When CoSnSi (P2_1/m) is calculated with r²SCAN, the volume is 15.6 Å³/atom.
When BiCo2GaO5 (Pbca) is calculated with r2SCAN+U+rVV10, the volume is 12.9 Å³/atom.
When Sb2Se2S (Pnma) is calculated with r2SCAN+rVV10, the volume is 27.2 Å³/atom.
When Li2SrRuSi (P4/nmm) is calculated with r²SCAN, the volume is 22.6 Å³/atom.
We ran r2SCAN+rVV10 on β-platinum(II) iodide (P2_1/c) and found that its volume is 32.4 Å³/atom.
We ran r²SCAN on BaSrCaMoO6 (F-43m) and found that its volume is 14.4 Å³/atom.
When MgZnPI (Pmm2) is calculated with LDA, the volume is 26.8 Å³/atom.
When Au3Hg2 (I4/mmm) is calculated with GGA-PBEsol, the volume is 18.4 Å³/atom.
We ran HSE06 on ThCr2Si2-type LaNi2As2 (+0.75% biaxial strain in the (001) plane) and found that its volume is 17.1 Å³/atom.
When ReAl2 (P6222) is calculated with r²SCAN, the volume is 14.3 Å³/atom.
When Ca2MgN2 (C2/m) (+0.5% biaxial strain in the (001) plane) is calculated with LDA, the volume is 16.7 Å³/atom.
When TiNiRhGe (I-4m2) is calculated with r²SCAN, the volume is 13.4 Å³/atom.
We ran B3LYP on RbBa7W8O32 (P1) and found that its volume is 17.7 Å³/atom.
When ZnZrO3 (Pnma) is calculated with rigid-ion Morse (force field), the volume is 11.5 Å³/atom.
When Li2TaNbO6 (R3) is calculated with HSE06, the volume is 10.5 Å³/atom.
When SrCaLu2O5 (Cmc21) is calculated with r²SCAN, the volume is 14.2 Å³/atom.
When Lu4Co2NiZn (R-3m) is calculated with SevenNet-l3i5 (machine-learned potential), the volume is 18.4 Å³/atom.
When GaSI (Pnnm) is calculated with optB86b-vdW, the volume is 31.1 Å³/atom.
When MgTiNb2O8 (P2) (no spin) is calculated with r²SCAN, the volume is 11.0 Å³/atom.
We ran r2SCAN-L on marcasite-type ruthenium diphosphide (Pnnm) and found that its volume is 14.8 Å³/atom. As measured, RuP2 (Pnnm) has a volume of 14.42 Å³/atom (diffraction).
When Ca7Cd3N2 (Cmmm) is calculated with r²SCAN, the volume is 24.7 Å³/atom.
When ScTiAu2 (Pmm2) (1 + 1 superlattice) is calculated with HSEsol, the volume is 17.6 Å³/atom.
When AgAlSiSe4 (I-4) is calculated with HSE12, the volume is 24.8 Å³/atom.
When ZrMn4In (F-43m) (spins tetrahedral) is calculated with r²SCAN (remark: doubtful), the volume is 16.1 Å³/atom.